DFT results

Compound	Space group	Method	Remark	Formation energy [eV/atom]	measured
RuPS	P21/c	r2SCAN+rVV10	-	-0.71	-
AlB2-type UB2	-	revPBE+D3	-	-0.65	formation enthalpy = -164.4 kJ/mol, or -0.5681 eV/atom (298.15 K, fluorine combustion calorimetry)
α-CoI2	P-3m1	r2SCAN+U+rVV10, corrected for spin-orbit coupling	-	-0.26	formation enthalpy = -21 kcal/mol (CdI2 type, 298 K)
Ti2MoSn intermetallic	Cmcm	r2SCAN	-	-0.37	-
lanthanum copper sulfide LaCu3S3	Pnma	HSE06+D3	-	-1.10	-
tantalum rhodium silicide TaRhSi	Pnma	r2SCAN	-	-0.89	-
C32H34N4O2	P-1	r2SCAN+rVV10	-	0.03	-
Al2B4As5P	Cm	r2SCAN+rVV10	-	-0.09	-
chromium nitride CrN2	P6_3/mmc	r2SCAN	-	-0.34	-
Ca2CuZn3	Fmmm	r2SCAN	-	-0.23	-
Cd5TeS4	I-4m2	r2SCAN	-	-0.74	-
ordered Zr0.5Ti1.5N	Amm2	LDA	doubtful: it includes the strain energy of another functional's geometry	-1.61	-
Mg2ZnSe2S	Cc	r2SCAN	-	-1.30	-
Ni5TiP6O24	R3	r2SCAN+U	-	-2.00	-
ordered Rb1.5Na1.5As	R-3m	r2SCAN	-	-0.43	-
NaNbS2	P-6m2	PBEsol	-	-1.32	-
Ca2GeS4	Fddd	r2SCAN	-	-1.56	-
MgRhPdAl intermetallic	F-43m	r2SCAN	-	-0.86	-
Zn2MoO7Te	P2_1	optB86b-vdW	-	-1.66	-
sodium cobalt oxide Na7Co2O6	C2/c	PBEsol	-	-1.24	-
sodium lithium titanium chloride Na2LiTiCl6	P1	r2SCAN+U	-	-1.99	-
In4Ga2P3As3	P3m1	r2SCAN	-	-0.38	-
manganese titanium sulfide Mn2TiS4	C2/m	r2SCAN	-	-1.22	-
La4ZnIn intermetallic	C2/m	r2SCAN	-	-0.34	-
2H-MoSSe	P63mc	LAK	doubtful: it includes the strain energy of another functional's geometry	-0.52	-
GaNaSi2O6	I4_1/a	r2SCAN	-	-2.65	-
Sc3Ru2Co intermetallic	P4/mmm	r2SCAN	doubtful: it includes the strain energy of another functional's geometry	-0.48	-
Ag6Ga intermetallic	C2/m	LDA	doubtful: it includes the strain energy of another functional's geometry	0.00	-
NbMo4	C2/m	RPA@r2SCAN	-	-0.06	-
TiIrRhGa intermetallic	I-4m2	RPA@r2SCAN	-	-0.88	-
LiTlSrCl4	P21/m	r2SCAN+rVV10	-	-2.16	-
TaRhRuCu intermetallic	F-43m	HSE06	-	-0.42	-